Calculated properties

Crystal & Space group & Method & Estimated E$_{em}$ (Ce³⁺, 5d→4f) [eV] \\
\hline
hexagonal Y$_{2}$Cs$_{3}$I$_{9}$ & P6$_{3}$/mmc, No. 194 & an estimate of Ce³⁺'s light (PBEsol ΔSCF and a learned potential's force constants, scaled to measurement) & 2.83 \\
tetragonal YOF & - & an estimate of Ce³⁺'s light (r2SCAN+U ΔSCF and a learned potential's force constants, scaled to measurement) & 3.32 \\
Gd4Ga2O9 & P21/c & an estimate of Ce³⁺'s light (PBEsol ΔSCF and a learned potential's force constants, scaled to measurement) & 2.94 \\
cubic SrBrCl & F-43m, No. 216 & an estimate of Ce³⁺'s light (r2SCAN+U ΔSCF and a learned potential's force constants, scaled to measurement) & 3.54 \\